Computed values

monoclinic rhodium ruthenium iridium selenide Rh2RuIrSe8 (space group P2/m) by r2SCAN -> electrons per atom (filled shells, Se 4p) 4.2, band centre from the Fermi level (filled shells, Se 4p) -4.83 eV
cubic radium cadmium molybdenum oxide Ra2CdMoO6 (space group Fm-3m) by r2SCAN -> energy above hull 0.0 meV/atom, cohesive energy 5.13 eV/atom, density 8.35 g/cm³, formation energy with spin-orbit coupling -2.464 eV/atom
tetragonal intermetallic Ca5Pt3 (space group I4/mcm) by r2SCAN -> colour CIELAB (L*) 79, colour CIELAB (a*) 0.00, colour CIELAB (b*) 20, colour CIELAB (C*) 20
orthorhombic intermetallic SrNiZn (space group Pnma) by r2SCAN -> formation energy -0.09 eV/atom
triclinic Ga8P7As (space group P1), V_Ga[0] (site 2 of 8), 32-atom cell by r2SCAN (remark: doubtful: the moment doesn't fit the electron count, so bands are partly filled on this k-mesh) -> calculated widest gap near the Fermi level 1.400 eV, calculated gap between filled and empty levels 0.000 eV
a-SiKPOx (Si:K:P = 54:30:16) by r2SCAN+rVV10 (remark: a learned potential made the glass; this method failed its lab check; its conductivities tend to be low) -> Allen-Feldman thermal conductivity (600 K) 0.665 W/(m K)
tetragonal diplatinum silicide (space group I4/mmm), +1.2% biaxial strain in the (100) plane by PET-OMAD-S (machine-learned potential) -> lowest optical phonon at the zone centre (negative if imaginary) 153.1 cm⁻¹
amorphous Hf39La35Zr26 oxynitride with 43% N by r2SCAN with HSE06's shift (remark: a learned potential made the glass) -> calculated Tauc gap 3.149 eV, refractive index at 633 nm 2.421
monoclinic silicon disulfide (space group P21/c), Ti_Si by r2SCAN+rVV10 with HSE06 band edges -> unpaired electrons (charge +1) 1, unpaired electrons (charge 0) 0.00, unpaired electrons (charge -1) 1
La2Ni2GeSi (space group P-6m2) by r2SCAN -> quadrupole coupling size (Ge) 5.98 MHz, highest NQR line (Ge) 0.997 MHz, field gradient Vzz (Si) 0.25 ×10²¹ V/m², field gradient's asymmetry (Si) 0.00
tetragonal manganese platinum germanide Mn2PtGe (space group P4/mmm), -2.4% uniaxial strain along [100] by HSE06 -> lowest optical phonon at the zone centre (negative if imaginary) 85.97 cm⁻¹
monoclinic C6H6S6 (space group P21/c), at 4.5 GPa by r2SCAN+D3(BJ) -> volume 11.2 Å³/atom; vs measured: C6H6S6 (P21/c) at ambient pressure: volume 13.81 Å³/atom (293 K, diffraction)